Q: What does vdW-DF-cx give for rutile (titanium(IV) oxide)?
A: The elastic tensor component C<sub>44</sub> is 121.3 GPa, the Voigt-Reuss-Hill Poisson ratio ν<sub>VRH</sub> is 0.314, the longitudinal sound velocity v<sub>l</sub> (polycrystalline) is 9.173 km/s, the polycrystalline transverse sound velocity is 4.773 km/s and the Debye temperature from elastic constants is 727.6 K.
When it is measured, the C44 is 124 GPa, the Poisson's ratio is 0.28 (296 K, purity 99.6%, sample density 4.01 g/cm3), the longitudinal speed of sound is 9.21 km/s (rutile, isotropic polycrystalline average), the transverse speed of sound is 5.15 km/s (rutile, polycrystal) and the Debye temperature is 760 K (rutile).

Task: estimate the DFT-r2SCAN result for rhombohedral AlSi<sub>4</sub>C<sub>4</sub>N (space group R3m, no. 160).
Answer: magnetic moment per atom 0.0 μ_B/atom

Q: What does DFT-r2SCAN give for monoclinic Rb<sub>3</sub>NaTiO<sub>4</sub>(100) (space group P2<sub>1</sub>/c, no. 14) (Rb-terminated, with O beneath)?
A: The height of occupied surface states above the valence-band maximum (VBM) is 0.10 eV and the average surface stress (f<sub>xx</sub> + f<sub>yy</sub>)/2 (positive in tension) is 0.4 N/m.

Task: estimate the DFT-r2SCAN result for rhombohedral Rb<sub>2</sub>K<sub>3</sub>InPb<sub>8</sub> (space group R-3m, no. 166).
Answer: theoretical minimum direct band gap 0.26 eV and theoretical band gap in the presence of spin-orbit coupling 0.33 eV